Calculations on Ti2NbV2B6 (Cmmm) with DFT-r2SCAN yield a R at λ = 450 nm of 47 %, a R at λ = 550 nm of 51 %, a R at λ = 633 nm of 53 % and a R at λ = 650 nm of 53 %.
Calculations on Heusler Pd2ZrAl (Fm-3m) with MACE-MPA-0 (a learned potential that was trained on PBE), at its own relaxed structure and not DFT's yield a ΔE_f of -0.80 eV/atom.
Calculations on Cs2V2O5 (C2/m) with DFT-HSE06 yield a highest V on-site moment magnitude within atom-centered spheres of 0.71 μB.
With r²SCAN+U, we obtain for ZnCoIrO6 (P-31c) a bulk resistivity times mean free path along the axis where the product is largest of 59.5 ×10⁻¹⁶ Ω m².
With r²SCAN+rVV10, we obtain for Cs5TlCl6 (C2/m) an upper limit of the phonon spectrum of 165 cm-1, a maximum ω_LO(Γ) of 165 cm-1, an average phonon frequency of 81 cm-1, a Debye temperature from the mean lattice vibrational frequency of 154 K, a widest phononic band gap of 16 cm-1 and a zero-point vibrational energy (ZPVE) of 15.0 meV per atom.
With DFT-r2SCAN, we obtain for D019 Mn3Ga(0001) surface (outermost layer Mn3Ga, subsurface Mn3Ga) a work function of 4.31 eV.
With r²SCAN with HSE06 band edges, we obtain for the Ta/GaAs(110) interface (remark: this method failed a lab check: a barrier's change between two contacts on one III–V crystal; this method failed a lab check: a barrier's change between two nitrides or other such compounds on Si or Ge) an n-type Schottky barrier of 0.84 eV and a p-type Schottky barrier of 0.39 eV. In experiments on Ta on GaAs, the Schottky barrier for electrons is 0.85 eV (300 K, n-type, highest reported value).
Calculations on Cs2RbCa2Mo2O8(AsO4) (C2/c) (temperature: 300) with DFT-HSE06 yield a lattice part of the thermal conductivity parallel to c at 300 K (Boltzmann transport theory, HSE06 hybrid DFT) of 0.74 W m⁻¹ K⁻¹.
Calculations on BaAgAuSnSe4 (C2) with r²SCAN+rVV10 yield a C44 of 12.0 GPa, a C55 of 12.8 GPa, a C66 of 11.3 GPa, a C15 of -12.8 GPa, a C25 of 0.5 GPa and a C35 of -7.6 GPa.
Calculations on GaVO4 (Cmcm) with DFT-HSE06 yield a ΔE_f of -2.20 eV/atom.
With r²SCAN+D3(BJ), we obtain for Sr2SBr2 (R-3m) a ΔE_f of -2.56 eV/atom.
Calculations on BaRu2Al9 (P6/mmm) with DFT-r2SCAN yield a bulk resistivity times mean free path along the axis where the product is largest of 26.7 ×10⁻¹⁶ Ω m².
Calculations on bismuth tribromide (R-3) with rVV10 yield a cell volume per atom of 35.3 Å3/atom. When BiBr3 (C2/m) is measured, the volume is 36.37 Å³/atom (diffraction).
With DFT-r2SCAN, we obtain for CaYCuS3(011) surface (Cmcm) (outermost layer Cu, subsurface S) a Cu surface-atom displacement along the outward normal, referenced to the slab center of -0.22 angstrom.
Calculations on ScB3O6 (C2) with r²SCANh yield a static relative permittivity of 6.6.
Calculations on Mg2ZnO3 (I4/mmm) (+1.2% uniaxial strain along [110]) with DFT-HSE06 yield a calculated minimum direct energy gap of 5.118 eV.
Calculations on a film of cubic YSe(100) on trigonal Ho2O2Se(01-11) with r²SCAN+rVV10 yield a shortest nearest-neighbour distance across the interface of 2.14 angstrom and an interface dipole potential step ΔV of -0.16 eV.
Calculations on BaCo2N2 (I4/mcm) with DFT-r2SCAN yield an absolute value of eQV_zz/h at the cobalt nucleus of 35.9 MHz, a highest zero-field quadrupole resonance frequency of the Co nuclei of 7.57 MHz, an EFG V_zz (N) of 2.73 ×10²¹ V/m², a η_Q(N) of 0.97, an absolute value of eQV_zz/h at the nitrogen nucleus of 1.35 MHz and a highest zero-field quadrupole resonance frequency of the N nuclei of 1.34 MHz.
With DFT-r2SCAN, we obtain for Mg8Cu2Ag (C2/m) an EFG V_zz (Cu) of -1.59 ×10²¹ V/m², a η_Q(Cu) of 0.80, an absolute value of eQV_zz/h at the copper nucleus of 8.47 MHz, a highest zero-field quadrupole resonance frequency of the Cu nuclei of 4.66 MHz, an EFG V_zz (Ag) of 0.84 ×10²¹ V/m² and a η_Q(Ag) of 0.35.
Calculations on BaSc2Ta2N5 (R-3m) with r²SCAN+rVV10 yield a density of 9.03 g/cm3, an energy relative to competing phases of 180 meV per atom, an atomisation energy per atom of 6.73 eV/atom and an electronic DOS g(E_F) of 0.20 per eV per atom.
Calculations on Ti3Mo2Zr3C8 (P3m1) with PET-OMAD-S (machine-learned potential) yield a G_VRH of 36.96 GPa, an E_Hill of 103.2 GPa, an elastic modulus C11 of 230.4 GPa, an elastic modulus C12 of 164.7 GPa, an elastic modulus C13 of 144.6 GPa and an elastic modulus C33 of 168.3 GPa.
Calculations on Ta2NiTe7 (C2/m) with r²SCAN+rVV10 yield an EFG V_zz (Ni) of -3.99 ×10²¹ V/m², a η_Q(Ni) of 0.34, an absolute value of eQV_zz/h at the nickel nucleus of 15.6 MHz and a highest zero-field quadrupole resonance frequency of the Ni nuclei of 7.97 MHz.
Calculations on Pd3Zn8 (C2/m) with DFT-r2SCAN yield a real part of the dielectric constant at a wavelength of 633 nm of -10 and an imaginary relative permittivity (2nk) at 633 nm of 15.
Calculations on trigonal SrZn2P2(10-11) covered by trigonal BaMg2Bi2(10-11) with r²SCAN+rVV10 with HSE06 band edges yield a VBO (BaMg2Bi2 relative to SrZn2P2) of 0.517 eV and a CBO (BaMg2Bi2 relative to SrZn2P2) of -0.358 eV.
With DFT (LDA), we obtain for AlB2N2P(100) surface (I-4m2) (8.9 Å film) an E_vac − E_VBM of 4.66 eV.
Calculations on K2AgP (Cmcm) with r²SCAN+SOC (remark: The undoped crystal's own electrons and holes change the coefficient by 10 μV/K or more up to 10¹⁸ per cm³ at 900 K, and the second set's often at heavier doping and lower temperature too. Those values hang on the gap, and on giving electrons and holes the same relaxation time. r2SCAN usually makes a gap too narrow. HSE06 gives these bands a gap of 1.83 eV) yield an intrinsic σ/τ at 900 K of 0.0015 ×10¹⁸ per Ω m s.
Calculations on Ba2Ni2Ir (R-3m) with r²SCAN+rVV10 yield a magnetic moment of 0.00 μB per atom.
Calculations on NiRuSe4 (P2_1/c) with DFT-PBEsol yield a density of 7.72 g/cm3, an energy relative to competing phases of 44 meV per atom and an electronic DOS g(E_F) of 0.60 per eV per atom.
Calculations on Cs2FeO4 (Pnma) with r²SCAN+U yield a calculated smallest direct band-gap energy E_g,dir of 2.15 eV.
Calculations on Nb3Ni4As4 (Pm) with DFT-r2SCAN yield a shortest Ni–As bond length of 2.29 angstrom and a shortest Nb–As bond length of 2.53 angstrom.
With DFT-HSE06, we obtain for a Li interstitial (Li_i) in orthorhombic calcium hydride an ε(0/+1) − E_v of 3.97 eV and an E_c − ε(0/+1) of 0.09 eV.
Calculations on La4Se3S (Pm-3m) with r²SCAN+rVV10 (remark: metallic, and in good metals electrons carry most of the heat) yield a Wiedemann–Franz estimate of the electron thermal conductivity in r2SCAN at 300 K of 33 W m⁻¹ K⁻¹, a K/G of 2.14, a longitudinal wave velocity of 4.51 km/s, a v_t of 2.42 km/s, an average elastic wave velocity v_m of 2.70 km/s, a T_D of 267 K and a minimum phonon thermal conductivity of 0.57 W m⁻¹ K⁻¹.